[r2SCAN+U] MgCo₄P₁₂O₃₆ (space group P1, triclinic): volume per atom = 11.6 Å^3/atom
[DFT-r2SCAN] Ba2Pt3AuIn4 (space group P-4m2): reflectivity at 450 nm = 49 %, reflectivity at 550 nm = 63 %, reflectivity at 633 nm = 63 %, reflectivity at 650 nm = 63 %
[r2SCAN+rVV10] Cs₃Na₃CdCl₈ (space group R-3m, rhombohedral): energy above the convex hull = 69 meV atom⁻¹, cohesive energy Ec = 3.21 eV/atom, density = 3.12 g/cm3
[DFT-HSE06] PtZnAg₂ (space group P-6m2, hexagonal): calculated E_gap = 0.00 eV
[DFT-HSE06] zircon (ZrSiO₄), pair made of a La dopant on a Zr site and a La dopant on a Zr site (La_Zr–La_Zr): binding energy of the complex (> 0 is attractive) for Fermi level in the middle of the gap = -0.26 eV, binding energy of the complex (> 0 is attractive) for Fermi level at the host's own trapped electron's level = -0.26 eV
[DFT-r2SCAN] GdN (space group Fm-3m): vl = 5.80 km/s, transverse sound velocity = 3.51 km/s, Debye velocity = 3.88 km/s, characteristic Debye temperature Θ = 464 K, minimal lattice thermal conductivity (k_min) = 1.2 W/m·K
[r2SCAN+U] AgCuFe₂O₄ (space group P-6m2, hexagonal), at 300 K: ω at 50% κph accumulation = 82 1/cm, ω at 90% κph accumulation = 197 1/cm
[DFT-r2SCAN] TlRu₂(P₂O₇)₂ (space group P-1, triclinic), 99Ru Mössbauer spectroscopy: average Mössbauer isomer shift (IS) referenced to ruthenium metal = -0.52 mm/s
[DFT-HSE06] KNaMnCl₄ (space group P2₁/m, monoclinic): calculated E_gap = 5.30 eV
[a hybrid's calculation of manganese's light (HSE06 ΔSCF on r2SCAN+U's structure, scaled to measurement)] forsterite (Mg₂SiO₄), ion: Mn2+: Eem(Mn²⁺) = 1.9 eV
[r2SCAN+rVV10] Rb4InBr5 (space group I4): energy separation ΔE to the next valence band = 1.60 eV
[r2SCAN with HSE06 band edges] Li₂TaNbO₆ (space group R3, rhombohedral), F dopant on an O site (F_O), site 9b at 0.05 0.34 0.78 (remark: further charges may be stable): (+/0) defect level above the top of the valence band = 4.32 eV